cubic BAs (F-43m): calculated and measured properties

### Entropy at 300 K
| source | value | notes |
|---|---|---|
| DFT (PBE) | 31.9 J/(K mol BAs) | calculated |
| PET-OMAD-S (machine-learned potential) | 32.98 J/(K mol BAs) | calculated |
| DFT (r2SCAN) | 30.62 J/(K mol BAs) | calculated |
| DFT (LDA) | 31 J/(K mol BAs) | calculated |
| DFT (PBEsol) | 31.54 J/(K mol BAs) | calculated |
| lab | 31.5 J/(mol K) | standard entropy, 298 K |

### Density
| source | value | notes |
|---|---|---|
| DFT (PBEsol) | 5.222 g/cm³ | calculated |
| DFT (LDA) | 5.32 g/cm³ | calculated |
| rev-vdW-DF2 | 5.13 g/cm³ | calculated |
| r²SCAN+U+rVV10 | 5.23 g/cm³ | calculated |
| r²SCAN+rVV10 | 5.23 g/cm³ | calculated |
| DFT (r2SCAN) | 5.2 g/cm³ | calculated |
| r²SCANh | 5.24 g/cm³ | calculated |
| HSEsol | 5.32 g/cm³ | calculated |
| B3LYP | 5.08 g/cm³ | calculated |
| hybrid DFT (HSE06) | 5.24 g/cm³ | calculated |
| HSE06+D3 | 5.4 g/cm³ | calculated |
| DFT (PBE) | 5.096 g/cm³ | calculated |
| lab | 5.22 g/cm³ | zincblende, 300 K |

### Bulk modulus
| source | value | notes |
|---|---|---|
| vdW-DF2 | 111 GPa | calculated |
| optB86b-vdW | 134 GPa | calculated |
| PET-MAD-S 1.6 (machine-learned potential) | 129.1 GPa | calculated |
| DFT (r2SCAN) | 141 GPa | calculated |
| MACE-MPA-0 (machine-learned potential) | 173.1 GPa | calculated |
| r²SCAN+U+rVV10 | 143 GPa | calculated |
| PBE0 | 146 GPa | calculated |
| DFT (PBE) | 131.9 GPa | calculated |
| vdW-DF-cx | 136 GPa | calculated |
| PET-MAD, Reuss's bound at 300 K, on a structure that the potential relaxed and DFT didn't | 124 GPa | calculated |
| PET-OMat-S (machine-learned potential) | 127.6 GPa | calculated |
| DFT (LDA) | 147 GPa | calculated |
| r²SCAN+D4 | 144 GPa | calculated |
| hybrid DFT (HSE06) | 146 GPa | calculated |
| lab | 148 GPa | cubic |
| lab | 142 GPa | cubic, single crystal |

### Highest zone-center phonon (calculated without LO-TO splitting)
| source | value | notes |
|---|---|---|
| DFT (r2SCAN) | 697 cm⁻¹ | calculated |
| DFT (PBEsol) | 691.4 cm⁻¹ | calculated |
| PBE0 | 721 cm⁻¹ | calculated |
| DFT (LDA) | 701.7 cm⁻¹ | calculated |
| r²SCAN0 | 729 cm⁻¹ | calculated |
| LAK | 701 cm⁻¹ | calculated |
| PET-MAD-S 1.6 (machine-learned potential) | 675.7 cm⁻¹ | calculated |
| hybrid DFT (HSE06) | 718 cm⁻¹ | calculated |
| PET-OMat-S (machine-learned potential) | 686 cm⁻¹ | calculated |
| SCAN | 702 cm⁻¹ | calculated |
| PBEsol, harmonic, on the crystal relaxed again in that | 690 cm⁻¹ | calculated |
| DFT (PBE) | 678.8 cm⁻¹ | calculated |
| PET-MAD, harmonic, on a structure that the potential relaxed and DFT didn't | 676 cm⁻¹ | calculated |
| GFN1-xTB (tight binding) | 702.9 cm⁻¹ | calculated |
| lab | 698 cm⁻¹ | zinc blende, single crystal, 294 K, Raman spectroscopy |
| lab | 697.7 cm⁻¹ | zinc blende, single crystal, Raman spectroscopy |

### Young's modulus
| source | value | notes |
|---|---|---|
| vdW-DF3-opt2 | 289 GPa | calculated |
| DFT (r2SCAN) | 310 GPa | calculated |
| revTPSS | 295 GPa | calculated |
| DFT (PBEsol) | 294.7 GPa | calculated |
| PET-OMat-S (machine-learned potential) | 272.6 GPa | calculated |
| hybrid DFT (HSE06) | 317 GPa | calculated |
| optB88-vdW | 284 GPa | calculated |
| revPBE+D3 | 307 GPa | calculated |
| r²SCAN+D3(BJ) | 317.2 GPa | calculated |
| DFT (PBE) | 285 GPa | calculated |
| PBE0 | 319 GPa | calculated |
| DFT (LDA) | 308.9 GPa | calculated |
| PBE+D3 | 290.5 GPa | calculated |
| SCAN | 313 GPa | calculated |
| lab | 388 GPa | cubic, single crystal |

### Direct gap
| source | value | notes |
|---|---|---|
| HSE06, on the r²SCAN structure | 4.11 eV | calculated |
| hybrid DFT (HSE06) | 4.11 eV | calculated |
| PBE0, on the r²SCAN structure | 4.77 eV | calculated |
| PBE+D4 | 3.29 eV | calculated |
| DFT (r2SCAN) | 3.44 eV | calculated |
| GW (G0W0 from r²SCAN) | 4.29 eV | calculated |
| rev-vdW-DF2 | 3.26 eV | calculated |
| PBE0 | 4.85 eV | calculated |
| evGW0@r²SCAN | 4.33 eV | calculated |
| DFT (LDA) | 3.30 eV | calculated |
| DFT (PBE) | 3.27 eV | calculated |
| GW (G0W0 from LDA) | 4.19 eV | calculated |
| DFT (PBEsol) | 3.26 eV | calculated |
| mBJ | 3.79 eV | calculated |
| lab | 4.12 eV | smallest direct gap, 298 K, ellipsometry |

### Heat capacity at 300 K
| source | value | notes |
|---|---|---|
| DFT (r2SCAN) | 34.16 J/(K mol BAs) | calculated |
| PET-OMAD-S (machine-learned potential) | 34.82 J/(K mol BAs) | calculated |
| DFT (PBE) | 34.82 J/(K mol BAs) | calculated |
| DFT (LDA) | 34.02 J/(K mol BAs) | calculated |
| DFT (PBEsol) | 34.38 J/(K mol BAs) | calculated |
| lab | 34.98 J/(mol K) | heat capacity, 300 K, handbook value |

### Band gap
| source | value | notes |
|---|---|---|
| HISS | 2.15 eV | calculated |
| PBE0 | 2.57 eV | calculated |
| GW (G0W0 from LDA) | 1.86 eV | calculated |
| DFT (r2SCAN) | 1.38 eV | calculated |
| hybrid DFT (HSE06) | 1.85 eV | calculated |
| DSH | 1.89 eV | calculated |
| GW (G0W0 from PBE) | 1.78 eV | calculated |
| DFT (LDA) | 1.12 eV | calculated |
| GW (G0W0 from r²SCAN) | 2.07 eV | calculated |
| mBJ | 1.75 eV | calculated |
| HSEsol | 1.75 eV | calculated |
| DD-r²SCANH with spin-orbit coupling | 1.81 eV | calculated |
| GW (G0W0 from PBEsol) | 1.76 eV | calculated |
| GW (G0W0 from HSE06) | 2.09 eV | calculated |
| lab | 1.82 eV | zincblende |
| lab | 1.83 eV | zincblende, single crystal, UV-Vis transmission |

### C12
| source | value | notes |
|---|---|---|
| HSE06+D3 | 76.9 GPa | calculated |
| PET-MAD-S 1.6 (machine-learned potential) | 67.85 GPa | calculated |
| DFT (PBE) | 64.57 GPa | calculated |
| r²SCAN0 | 71.7 GPa | calculated |
| DFT (r2SCAN) | 67.1 GPa | calculated |
| revPBE | 59.6 GPa | calculated |
| revTPSS | 70.6 GPa | calculated |
| DFT (PBEsol) | 72.88 GPa | calculated |
| hybrid DFT (HSE06) | 70.5 GPa | calculated |
| DFT (LDA) | 75.9 GPa | calculated |
| MACE-MPA-0 (machine-learned potential) | 136.8 GPa | calculated |
| PBE0 | 71.1 GPa | calculated |
| PET-OMAD-S (machine-learned potential) | 78.91 GPa | calculated |
| BEEF-vdW | 59.8 GPa | calculated |
| lab | 76 GPa | single crystal, 295 K, picosecond interferometry |
| lab | 79.5 GPa | cubic, single crystal, 298 K |

### Volume
| source | value | notes |
|---|---|---|
| MS2 | 13.6 Å³/atom | calculated |
| DFT (PBEsol) | 13.63 Å³/atom | calculated |
| DFT (LDA) | 13.3 Å³/atom | calculated |
| SCAN+rVV10 | 13.6 Å³/atom | calculated |
| DFT (r2SCAN) | 13.69 Å³/atom | calculated |
| GAM | 13.74 Å³/atom | calculated |
| hybrid DFT (HSE06) | 13.58 Å³/atom | calculated |
| PBEsol+D3 | 13.7 Å³/atom | calculated |
| PBE0 | 13.57 Å³/atom | calculated |
| AFQMC | 13.64 Å³/atom | calculated |
| PBE+D3(BJ) | 13.62 Å³/atom | calculated |
| DFT (PBE) | 13.97 Å³/atom | calculated |
| HISS | 13.4 Å³/atom | calculated |
| r²SCAN-L | 13.83 Å³/atom | calculated |
| lab | 13.63 Å³/atom | diffraction |